DFT results

Crystal  Space group  System  Theory  Remark  Result  experimental value
Cu2GaAlTe4  I-4  N on Te's site, in the growth that favours it most  r2SCAN+rVV10 with HSE06 band edges  -  defect formation energy of the 0 charge state for E_F at the valence band edge 3.64 eV; defect formation energy of the -1 charge state for E_F at the valence band edge 3.68 eV  -
Hf2InGa  P4/mmm, tetragonal  -  optB86b-vdW  -  lowest ω_opt(Γ) (< 0 if imaginary) 77.19 1/cm  -
Li4IrCu  I422  -  HSE06 hybrid DFT  -  N(E) within ~0.2 eV of E_F 0.205 states/eV per atom  -
Cs2Mg2CdS4  Ibam  (001) surface  r2SCAN+rVV10  -  surface IP 3.2 eV  -
olivine-type Mg2SiSe4  -  interstitial silicon, in the growth limit that most favours this defect  r2SCAN with HSE06 band edges  further charges may be stable  defect formation energy of the +4 charge state for E_F at the valence band edge -0.65 eV; defect formation energy of the +3 charge state for E_F at the valence band edge 0.14 eV; defect formation energy of the +2 charge state for E_F at the valence band edge 0.44 eV; defect formation energy of the +1 charge state for E_F at the valence band edge 1.99 eV; defect formation energy of the 0 charge state for E_F at the valence band edge 3.12 eV; defect formation energy of the -1 charge state for E_F at the valence band edge 5.48 eV  -
CaMgTe2  Pmmn, orthorhombic  -  r2SCAN+rVV10  -  E_above_hull 38 meV/atom; cohesive energy 3.70 eV/atom; density 4.57 g/cc; formation energy with SOC -1.430 eV/atom  -
Ba3CdTa2O9  P-3m1, trigonal  antisite cadmium on the barium sublattice, site at 0 0 0, multiplicity 1, Wyckoff letter a  r2SCAN with HSE06 band edges  -  E(2+/0) - E_VBM 0.88 eV; E_CBM - E(2+/0) 4.21 eV; acceptor ionization energy (0/-) 3.94 eV; E_CBM - E(0/-) 1.16 eV; E(-/2-) - E_VBM 3.99 eV; E_CBM - E(-/2-) 1.11 eV  -
Ga substituting for Si at the TiN(001)/Si(001) interface  -  at a coverage of 1.35 × 10¹⁴ atoms cm⁻²  r2SCAN meta-GGA  an idealized interface; this method failed its lab check  relative energy E_rel on an interior Si lattice site (main interface site taken as zero) 1.21 eV; ΔE (substituting for Si in Si atomic layer 7, with respect to the main interfacial site) 1.16 eV; E_rel (substitutional, Si atomic layer 3, main interface site = 0) 0.69 eV; substitutional impurity energy in the second atomic plane of silicon, referenced to the principal interface site 0.44 eV; energy on the substitutional site in the first atomic layer of Si relative to the main interface site 0.00 eV  -
rhombohedral Cr2Se3  -  -  r2SCAN meta-GGA  -  wavelength at the reflectance minimum 650 nm; dip reflectance 34 %  -
Ca3Ga4Ge2  C2/m, monoclinic  -  r2SCAN meta-GGA  -  Ca 3d partial density of states at the Fermi level per eV per Ca atom 0.29; Ga 4s partial density of states at the Fermi level per eV per Ga atom 0.019; Ga 4p partial density of states at the Fermi level per eV per Ga atom 0.21; Ge 4s partial density of states at the Fermi level per eV per Ge atom 0.010; Ge 4p partial density of states at the Fermi level per eV per Ge atom 0.12  -
NaCl-type PrN  -  -  r2SCAN meta-GGA  -  average volume per atom 18 Å³ per atom  volume 17.12 Å³/atom (diffraction)
Rb2TiPoSe2  C2/m  -  r2SCAN+rVV10  -  average volume per atom 37 Å³ per atom  -
Y4GaAs5  Imm2, orthorhombic  -  r2SCAN meta-GGA  -  electron band mass 0.50 mₑ  -
Pt2SnO6  C2/m, monoclinic  -  r2SCAN+rVV10  -  maximum phonon frequency 644 1/cm; highest LO phonon frequency at Γ 644 1/cm; average phonon frequency 410 1/cm; Debye temperature from the mean phonon frequency 787 K; maximum phonon gap width Δω_max 114 1/cm; zero-point energy (ZPE) 76.3 meV/atom  -
Sr3LaCo2Ta2O12  Pm  -  r2SCAN+U  -  occupation n_5d per La atom 1.1; lanthanum 5d band centre (filled states only, valence band top at zero) -3.60 eV; occupation n_4f per La atom 0.2; lanthanum 4f band centre (filled states only, valence band top at zero) -2.62 eV; occupation n_3d per Co atom 7.0; cobalt 3d band centre (filled states only, valence band top at zero) -3.90 eV  -
Ba2IrO6  P63mc, hexagonal  -  HSE06 hybrid DFT  -  theoretical energy gap 0.0 eV  -